Computed values

We ran DFT-r2SCAN on rocksalt ScS and found that its electron–phonon coupling constant λ is 0.89, its relative contribution of the three lowest phonon branches to λ is 89 %, its Tc is 8.5 K, its Tc^aniso is 9.2 K, its McMillan superconducting critical temperature is 8.8 K and its Allen–Dynes Tc is 9.2 K. Experiment gives ScS (Fm-3m) an electron–phonon coupling constant of 0.61 (rocksalt, ceramic, by McMillan's formula, specific heat with McMillan formula) and a superconducting temperature of 4.8 K (by specific heat, on a polycrystal).

When Sc3RhIn3Ge2 (P-62m) is calculated with DFT-r2SCAN, the Im ε_inter at ħω = 0.5 eV is 11, the Im ε_inter at ħω = 0.75 eV is 8.8, the Im ε_inter at ħω = 1 eV is 20, the Im ε_inter at ħω = 1.25 eV is 20, the Im ε_inter at ħω = 1.5 eV is 21 and the Im ε_inter at ħω = 2 eV is 20.

We ran r²SCAN+U, at the ground state's structure on Y3Si6N11 (P4bm) and found that its estimated EC − E_5d(Ce³⁺) is 0.72 eV.

When Hf2Cr3Ir (P63/mmc) is calculated with DFT-r2SCAN (remark: metallic, and in good metals electrons carry most of the heat), the B/G is 1.73, the longitudinal speed of sound is 4.49 km s⁻¹, the vt is 2.56 km s⁻¹, the mean acoustic wave velocity is 2.85 km s⁻¹, the Debye temperature TD is 338 K and the κph,min is 0.85 W/(m K).

When a substitutional C dopant neighboring the F interstitial in Si is calculated with DFT-HSE06, the pairing energy (> 0 is attractive) for Fermi level at the valence band maximum is 0.42 eV, the pairing energy (> 0 is attractive) for Fermi level in the middle of the gap is 0.42 eV, the pairing energy (> 0 is attractive) for Fermi level at the conduction band minimum is 0.31 eV and the pairing energy (> 0 is attractive) for neutral defects is 0.55 eV.

When LiGa(SeO3)2 (I-42d) is calculated with DFT-r2SCAN, the DOS effective mass md* of the conduction band is 6.7 m_e, the NC (300 K) is 4.3e+20 cm^-3, the energy separation between the two lowest conduction bands is 0.00 eV, the valence-band hole effective mass is 25 m_e, the mh* (DOS) is 24 m_e and the Nv at 300 K is 2.9e+21 cm^-3.

We ran DFT-r2SCAN on MnCu2Ga (Fm-3m) and found that its lattice parameter along the a axis is 5.916 Å, its ρ_calc is 8.077 g/cm^3 and its average nearest-neighbour interatomic distance is 2.562 Å.

When valence-band holes in Na6WP4 (P63mc) is calculated with r²SCAN + SOC (remark: The undoped crystal's own electrons and holes change the coefficient by 10 μV/K or more up to 10¹⁸ per cm³ at 900 K, and the second set's often at heavier doping and lower temperature too. Those values hang on the gap, and on giving electrons and holes the same relaxation time. r2SCAN usually makes a gap too narrow. HSE06 gives these bands a gap of 1.80 eV), the highest power factor normalised by the relaxation time at 300 K is 15 ×10¹⁰ W/(m K² s), the highest power factor normalised by the relaxation time at 600 K is 22 ×10¹⁰ W/(m K² s) and the highest power factor normalised by the relaxation time at 900 K is 28 ×10¹⁰ W/(m K² s).

When Zn2TeO5 (C2/c) (at 600 K) is calculated with DFT-r2SCAN, the upper cut-off frequency enclosing 50% of the integrated spectral thermal conductivity κ(ω) is 66 cm⁻¹ and the upper cut-off frequency enclosing 90% of the integrated spectral thermal conductivity κ(ω) is 385 cm⁻¹.

We ran DFT-r2SCAN on BaCu2GaSe4 (I-42m) and found that its Vzz at the Se nucleus is -25.0 ×10²¹ V/m² and its selenium electric field gradient (EFG) asymmetry parameter is 0.01.

When I-42m Cu2HgSiTe4 (001) covered by C2/m As2Te3 (201) is calculated with r²SCAN+rVV10 with HSE06 band edges, the valence band step from Cu2HgSiTe4 to As2Te3 is -0.45 eV and the conduction band step from Cu2HgSiTe4 to As2Te3 is -0.48 eV.

We ran DFT-r2SCAN on La2YNi2 (P4/mbm) and found that its calculated E_gap is 0.00 eV.

When Ba3SrTa2O9 (P-3m1) is calculated with MN15, the calculated smallest direct gap is 6.770 eV.

When C on N's site next to Sn on Ga's site in wurtzite GaN (P63mc) is calculated with DFT-HSE06, the defect magnetic moment μ in the q = +1 state is 1 μB and the defect magnetic moment μ in the q = 0 state is 0 μB.

We ran PET-OMAD-S+D3(BJ) (machine-learned potential) on AuPS2 (Cm) (+1.6% uniaxial strain along [001]) and found that its lowest Γ-point phonon frequency excluding acoustic modes (imaginary reported as negative) is 78.24 cm⁻¹.

When ScMgZr2 (P4/mmm) is calculated with DFT-r2SCAN, the electron occupation of the 3d subshell per scandium atom is 1.8, the band center ε_3d − EF of occupied Sc states is -0.95 eV, the electron occupation of the 4d subshell per zirconium atom is 3.3 and the band center ε_4d − EF of occupied Zr states is -1.09 eV.

When CaPdScO4 (C2/c) is calculated with r²SCAN shifted to the HSE06 gap, the refractive index at 589 nm at 6° to the c axis is 2.28, the refractive index along the b axis at 589 nm is 2.37 and the RI at 589 nm (almost normal to the bc plane) is 3.58.

When Ge/Si0.53125Ge0.46875 on Si(001) is calculated with HSE06 + SOC, the conduction band step from Ge to Si0.53125Ge0.46875 is -0.229 eV, the valence band step from Si0.53125Ge0.46875 to Ge is 0.573 eV, the calculated energy gap of Ge is 0.455 eV and the calculated energy gap of Si0.53125Ge0.46875 is 0.799 eV.

We ran r²SCAN+U on Na3Fe(PO4)2 (C2/c) and found that its formation energy per atom is -2.40 eV atom⁻¹.

We ran DFT-HSE06 on Ba3MgRu2O9 (P63/mmc) and found that its calculated E_gap is 2.68 eV.

When BaCuCoF6 (C2) is calculated with r²SCAN+U, the formation energy per atom is -2.78 eV atom⁻¹.

We ran AM05 on K2NiCl4 (I4/mmm) (remark: doubtful: it includes the strain energy of another functional's geometry) and found that its formation energy per atom is -1.44 eV atom⁻¹.

We ran DFT-HSE06 on NiCo3O8 (R-3m) and found that its calculated Eg^dir is 2.34 eV.

We ran r²SCAN+rVV10 on C26H32Cl2N4NiO2 (P-1) and found that its stiffness matrix element C24 is 3.8 GPa, its stiffness matrix element C25 is 2.6 GPa, its stiffness matrix element C26 is 0.5 GPa, its stiffness matrix element C34 is 0.3 GPa, its stiffness matrix element C35 is 4.4 GPa and its stiffness matrix element C36 is -0.5 GPa.